| compound | space group | theory | remark | result | measured |
|---|---|---|---|---|---|
| RbTlGeOSeS | #12 | r2SCAN+rVV10 | - | calculated least direct gap 2.37 eV; calculated band gap with spin-orbit coupling 2.23 eV | - |
| Tl2InGaTe4 | I-42m | hybrid DFT (HSE06) | - | calculated least direct gap 1.01 eV; calculated band gap with spin-orbit coupling 0.79 eV; calculated least direct gap with spin-orbit coupling 0.79 eV | Tl2InGaTe4 (alloy, I4/mcm): band gap 0.85 eV (thermal gap from resistivity and Hall carrier density) |
| In₃AlSb₂As₂ | #17 | hybrid DFT (HSE06) | - | calculated least direct gap 0.86 eV; calculated band gap with spin-orbit coupling 0.69 eV | - |
| barium cobalt oxide (Ba₃CoO₅) | #140 | r2SCAN+U | - | calculated least direct gap 0.98 eV | - |
| Mg3VO4 | R-3m | hybrid DFT (HSE06) | - | calculated least direct gap 3.45 eV | - |
| thallium thulium scandium telluride (Tl₃TmSc₂Te₆) | #12 | hybrid DFT (HSE06) | 4f levels left out | calculated least direct gap 1.15 eV | - |
| Be₄TeS₃ | #26 | hybrid DFT (HSE06) | - | calculated least direct gap 3.76 eV; density 3.35 g/cm³; energy above competing phases 70 meV/atom | - |
| Ba₃O₂At₂ | #12 | hybrid DFT (HSE06) | - | calculated least direct gap 3.55 eV; calculated band gap with spin-orbit coupling 3.03 eV; calculated least direct gap with spin-orbit coupling 3.03 eV | - |
| Ti₂N₂ICl | #51 | r2SCAN+rVV10 | - | calculated least direct gap 0.39 eV | - |
| BiCuIrO6 | Pc | r2SCAN+U | - | calculated least direct gap 0.38 eV | - |
| europium titanium oxide (Eu₂Ti₂O₇) | #227 | DFT (r2SCAN) | - | calculated least direct gap 0.44 eV | - |
| lead tin bromide (PbSnBr₄) | #12 | hybrid DFT (HSE06) | - | calculated least direct gap 2.87 eV; calculated band gap with spin-orbit coupling 2.41 eV; calculated least direct gap with spin-orbit coupling 2.57 eV | - |